DFT results

At the r2SCAN meta-GGA level, NiPd6Zn2 (P42/mnm) shows a mean Bader basin volume (Ni) of 10.7 Å³, a mean Bader basin volume (Pd) of 15.8 Å³ and a mean Bader basin volume (Zn) of 10.9 Å³.

At the r2SCAN meta-GGA level, RuIrGaGe (F-43m) shows an electrons per atom (filled shells, Ga 4p) of 2.1, a band centre from the Fermi level (filled shells, Ga 4p) of -5.48 eV, an electrons per atom (filled shells, Ge 4s) of 1.3, a band centre from the Fermi level (filled shells, Ge 4s) of -10.33 eV, an electrons per atom (filled shells, Ge 4p) of 2.5 and a band centre from the Fermi level (filled shells, Ge 4p) of -5.71 eV.

At the r²SCAN+U level, La2MnGaO6 (P21/c) shows a Curie temperature of 12 K, a mean field temperature of 17 K, a Curie Weiss temperature of 17 K, a magnon bandwidth of 4.6 meV, a spin wave stiffness of 8.1 meV Å² and an exchange stiffness of 0.11 pJ/m.

At the PET-OMat-S (machine-learned potential) level, Mn2CuPb (F-43m) (remark: without LO-TO splitting) shows a top optical phonon of 167 cm⁻¹.

According to r2SCAN meta-GGA, ScCu4ZnGa2 (R-3m) has a volume of 14.1 Å³ per atom.

According to r²SCAN+SOC, A15 V3Sn (Pm-3n) ((001)-plane biaxial strain: -0.5%) has a volume of 14.9 Å³ per atom. In the lab, unstrained V3Sn (Pm-3n) shows a volume of 15.35 Å³/atom (diffraction).

At the r2SCAN meta-GGA level, Sr2PdCu4Ga3 (P-4m2) shows a quadrupole coupling size (Pd) of 44.7 MHz and a highest NQR line (Pd) of 13.4 MHz.

At the r2SCAN meta-GGA level, NaInW2O8 (P2/c) shows an elastic constant (C46) of -15.1 GPa.

According to DFT (PBEsol), MgTi2CN2 (P-3m1) has a volume of 9.8 Å³ per atom.

According to r²SCAN with HSE06 band edges, Pm substituting for Sn (Pm_{Sn}) in Be2Sn2As3P (C2) (at the chemical potential limit most favorable to the defect) has a formation energy with Fermi level in mid gap of 2.29 eV.

At the r2SCAN meta-GGA level, Sr2Pt4Zn3Sn (P-4m2) shows an energy of formation of -0.77 eV per atom.

At the r²SCAN+rVV10 and r²SCAN level, Mg4Te3S (Pmm2) shows an elastic constant (C44) of 21.0 GPa, an elastic constant (C55) of 20.9 GPa and an elastic constant (C66) of 9.3 GPa.